Simulation summary

BeP<sub>2</sub>O<sub>6</sub> (space group Cc)
functional: r2SCAN
optical dielectric constant: 2.09

ordered Ga<sub>0.5</sub>Al<sub>0.5</sub>Sb<sub>0.5</sub>As<sub>0.5</sub> (space group Cm), SL with (m, n) = (2, 2)
functional: PET-MAD-S 1.6 (machine-learned potential)
mean atomic volume: 25.9 A^3/atom

SbNF8 (space group P1)
functional: the Bethe-Salpeter equation (on r2SCAN's bands)
BSE binding energy of the lowest singlet exciton: 1.582 eV

ordered ZnS<sub>0.5</sub>Te<sub>0.5</sub> (space group P-4m2), under biaxial strain of +1.5% in the (001) plane
functional: PBEsol+D3(BJ)+U
ΔE vs. the undeformed cell: 2.327 meV/atom
average in-plane stress (tensile positive): 1.157 GPa

LiIO<sub>4</sub> (space group P2<sub>1</sub>/c)
functional: r2SCAN
calculated direct gap E<sub>g</sub>^dir: 1.75 eV

YLiSb (space group P6<sub>3</sub>/mmc)
functional: HSE06
calculated E<sub>gap</sub>: 0.00 eV

ordered Ta<sub>0.5</sub>Nb<sub>0.5</sub>C (space group P4/mmm)
functional: PBE
N(E) within ~0.4 eV of E<sub>F</sub>: 0.337 states/eV per atom

WTiGe<sub>2</sub> (space group P4mm)
functional: PBE
enthalpy of formation: -0.16 eV per atom

InN
functional: r2SCAN0
calculated E<sub>gap</sub>: 1.65 eV
measured: band gap 0.7 eV (300 K, direct)

InY<sub>2</sub>NaSe<sub>4</sub> (space group P2/c)
functional: r2SCAN+rVV10
magnetic moment per atom: 0.00 μB per atom

InAlN2 (space group R3m), -3% biaxial strain in the (0001) plane
functional: PBEsol
aggregate compressional wave velocity V<sub>P</sub>: 7.134 km/s
transverse elastic wave velocity in the polycrystal: 3.622 km/s
Debye temperature derived from elastic moduli: 523.1 K

RhSBr (space group Pmmn)
functional: r2SCAN+rVV10
enthalpy of formation: -0.58 eV per atom

rock-salt YS, [110] axis strained uniaxially by +1%
functional: PBEsol
N(E) within ~0.2 eV of E<sub>F</sub>: 0.441 states/eV per atom
avg. Fermi velocity v<sub>F</sub>: 8.924 10⁵ m/s
free-carrier plasma energy averaged over all directions: 6.940 eV
⟨ρλ⟩ (orientational average): 9.764 10⁻¹⁶ Ω m²
ΔE vs. the undeformed cell: 0.367 meV/atom
uniaxial stress (tension positive): 0.701 GPa

double perovskite ReFeCa<sub>2</sub>O<sub>6</sub>
functional: r2SCAN+U
enthalpy of formation: -2.49 eV per atom

NbRbS<sub>2</sub> (space group R3m), gap: HSE06, wavelength: 589, thickness: 500
functional: r2SCAN+rVV10 with independent particles and HSE06's gap, where absorption reaches 1 per μm
remark: by direct transitions alone, 0.40 eV above the indirect gap
photon energy at which the absorption coefficient reaches 1 μm⁻¹: 1.54 eV

Bi<sub>2</sub>MnTe<sub>4</sub> (space group R-3m), 2D sheet, 2 layers thick
functional: PBE+D3(BJ)
cleavage energy E<sub>cl</sub>: 0.45 J m-2

RuLa<sub>2</sub>LiAs (space group R3m)
functional: r2SCAN
volumetric mass density: 6.37 g/cm³
E<sub>hull</sub> (compound itself excluded from the hull): 253 meV/atom
cohesion energy: 4.31 eV per atom
D(E<sub>F</sub>): 0.05 per eV per atom

Na<sub>4</sub>ClF<sub>3</sub> (space group Pm-3m)
functional: PBEsol
remark: doubtful: the cell and its end members may not have kept one structure
enthalpy of mixing ΔH<sub>mix</sub> from the Fm-3m end members NaCl and NaF: 117.8 meV/atom

c-Hf<sub>3</sub>N<sub>4</sub>, temperature: 300, bands: hse06, carriers: electrons, doping: 19
functional: derived from HSE06 and from r2SCAN's bands fitted to HSE06's (with spin-orbit coupling)
calculated fundamental gap including spin–orbit effects: 1.83 eV
measured: band gap 1.8 eV (at an unstated temperature, by x-ray absorption and emission)

α-GaPO<sub>4</sub> (space group P3<sub>1</sub>21)
functional: HSE06
calculated direct gap E<sub>g</sub>^dir: 6.79 eV
measured: band gap 7.1 eV

AlAgS<sub>2</sub> (space group P3m1)
functional: DD-r2SCANH with spin-orbit coupling
smallest vertical gap relative to the band gap E<sub>g</sub>, both from DD-r2SCANH: 0.06 eV

PdAgF<sub>3</sub> (space group R-3c)
functional: r2SCAN
volumetric mass density: 6.49 g/cm³
cohesion energy: 3.24 eV per atom

Hf<sub>2</sub>Bi<sub>2</sub>S<sub>7</sub> (space group P-3m1), start: r²SCAN
functional: G0W0@r2SCAN
smallest direct energy gap from single-shot GW with r²SCAN orbitals and eigenvalues: 2.08 eV
offset of the smallest direct gap above the band gap in G0W0 starting from r2SCAN: 0.47 eV

K<sub>4</sub>OBr<sub>2</sub> (space group I4/mmm)
functional: PET-MAD, quasi-harmonic to first order, on a structure that the potential relaxed and DFT didn't
MLIP-predicted CLTE at T = 300 K, averaged over the three axes: 32.6 ppm/K
MLIP-predicted mode-averaged Gruneisen parameter at T = 300 K: 1.26
α<sub>V</sub> K<sub>T</sub> (300 K, ML potential): 1.59 MPa/K
linear thermal expansion coefficient along the a axis at 300 K from a machine-learning potential: 34.7 ppm/K
linear thermal expansion coefficient along the b axis at 300 K from a machine-learned potential: 34.7 ppm/K
coefficient of linear thermal expansion parallel to c at 300 K (machine learning force field): 28.3 ppm/K

CuLaBaS<sub>3</sub> (space group P2<sub>1</sub>/m)
functional: r2SCAN
optical dielectric constant: 5.62
wavenumber of the softest optical phonon: 49 cm-1
highest Γ-point phonon frequency including LO–TO splitting: 306 cm-1
vibrational frequency of Cu with all other atoms fixed: 112 cm-1

Ga<sub>2</sub>OsMg (space group P4<sub>2</sub>/mnm)
functional: PBE
minimum plasma energy ħω_p over all directions: 2.30 eV
maximum plasma frequency over all directions: 2.31 eV
rms group velocity of electrons at the Fermi energy: 2.31 10⁵ m/s
resistivity × mean free path (ρλ): 24.8 10⁻¹⁶ Ω m²
ρλ along the best axis: 22.7 10⁻¹⁶ Ω m²
resistivity times electron mean free path along the axis where the product is largest: 26.1 10⁻¹⁶ Ω m²

SbOCl (space group Pnma)
functional: r2SCAN+D4
enthalpy of formation: -1.29 eV per atom
measured: SbOCl (monoclinic, P21/c): formation enthalpy -374 kJ/mol

NiCoCr<sub>2</sub>Sb<sub>2</sub> (space group R3m), neutral Co<sub>Cr</sub> (next to 1 Co and 3 Ni), 24-atom supercell
functional: PBEsol
average outward displacement of the defect's nearest neighbors: -0.052 angstrom
maximum host-atom displacement: 0.062 angstrom

WS<sub>2</sub>, 2D sheet, bilayer, 180° twist, S above a hollow site
functional: LDA
bilayer binding energy: 0.152 J m-2

OsMnCa<sub>2</sub>O<sub>6</sub> (space group P2<sub>1</sub>/m)
functional: r2SCAN
volumetric mass density: 6.19 g/cm³
E<sub>hull</sub> (compound itself excluded from the hull): 16 meV/atom
D(E<sub>F</sub>): 0.02 per eV per atom

SnAuPdSb (space group P3m1)
functional: PET-OMAD-S (machine-learned potential)
enthalpy of formation: -0.33 eV per atom

AlLiC (space group Pnma)
functional: r2SCAN
calculated E<sub>gap</sub>: 1.30 eV